Laboratory data

[experimental] MgSb2O6 (byströmite, tapiolite type, P42/mnm, 18 atoms per cell): conventional cell volume = 201.7 Å³
[experimental] Sm2Fe15Si2 (alloy, R-3m, hexagonal axes, 57 atoms per cell, powder XRD): conventional cell volume = 781.3 Å³
[experimental] PbSe (rock salt, Fm-3m, Z = 4, 1.2 K, neutron powder diffraction): conventional cell volume = 226.6 Å³
[experimental] AlSb (F-43m, Z = 4, 298 K): conventional cell volume = 231 Å³
[experimental] BaLiSbS3 (Pbam, 48 atoms per cell, 293 K, diffraction): conventional cell volume = 1247 Å³
[experimental] Sr3Ti2O7 (Ruddlesden-Popper, I4/mmm, Z = 2): conventional cell volume = 310.3 Å³
[experimental] MoC (γ' (Bi), P63/mmc, Z = 4): conventional cell volume = 81.56 Å³
[experimental] SnMg2O4 (H1_1 (spinel type), Fd-3m, 56 atoms per cell, diffraction): conventional cell volume = 636.1 Å³
[experimental] C20H20S4Sn (I-4, 90 atoms per cell, 100 K, diffraction): conventional cell volume = 1027 Å³
[experimental] MoNi4 (D1a, I4/m, Z = 2): conventional cell volume = 116.5 Å³
[experimental] Ti2CS (Ti4C2S2 type, P63/mmc, Z = 2, 298 K): conventional cell volume = 99.97 Å³
[experimental] K8Tl10Zn (P4/nnc, 38 atoms per cell, 296 K, diffraction): conventional cell volume = 1476 Å³
[experimental] Cr3GaN (cubic, Pm-3m, Z = 1): conventional cell volume = 57.87 Å³
[experimental] LaBMoO6 (P21, 54 atoms per cell, 293 K, diffraction): conventional cell volume = 690.5 Å³
[experimental] RbEuO2 (R-3m, hexagonal axes, 12 atoms per cell, diffraction): conventional cell volume = 215.8 Å³
[experimental] PmOCl (PbFCl type, P4/nmm, 6 atoms per cell): conventional cell volume = 108.9 Å³
[experimental] NbPtGe (Pnma, 12 atoms per cell, powder XRD): conventional cell volume = 189.9 Å³
[experimental] GdFe2 (MgCu2 type, Fd-3m, Z = 8, X-ray diffraction): conventional cell volume = 403.4 Å³
[experimental] U (γ, bcc, Im-3m, 2 atoms per cell, 1123 K, X-ray diffraction): conventional cell volume = 44.29 Å³
[experimental] FeTiO3 (ilmenite, R-3, hexagonal axes, 30 atoms per cell): conventional cell volume = 315.7 Å³
[experimental] Zr3Al (L1_2, Pm-3m, Z = 1): conventional cell volume = 83.63 Å³
[experimental] CeIn3 (Cu3Au type, Pm-3m, Z = 1): conventional cell volume = 103.1 Å³
[experimental] InP3O9 (Cc, 52 atoms per cell, diffraction): conventional cell volume = 682.1 Å³
[experimental] Ag2BiO3 (Pnna, Z = 4, diffraction): conventional cell volume = 360.6 Å³
[experimental] KNbP2O8 (P21/c, Z = 4, diffraction): conventional cell volume = 718.1 Å³
[experimental] Er3Ga5O12 (Ia-3d, 160 atoms per cell, diffraction): conventional cell volume = 1840 Å³
[experimental] V2GeC (P63/mmc, 8 atoms per cell, 293 K, powder XRD): conventional cell volume = 95.35 Å³
[experimental] LaRu4P12 (filled skutterudite, Im-3, 34 atoms per cell, high-pressure synthesis): conventional cell volume = 523.7 Å³
[experimental] KFe3(SO4)2(OH)6 (jarosite, R-3m, hexagonal axes, Z = 3, synthetic, heated to 200 C): conventional cell volume = 794.5 Å³
[experimental] Dy (hexagonal, P63/mmc, 2 atoms per cell): conventional cell volume = 63.06 Å³
[experimental] GaH8C5N2Cl3 (C2/c, 152 atoms per cell, 100 K, diffraction): conventional cell volume = 1959 Å³
[experimental] Ca5Ga2As6 (Pbam, 26 atoms per cell, diffraction): conventional cell volume = 621.5 Å³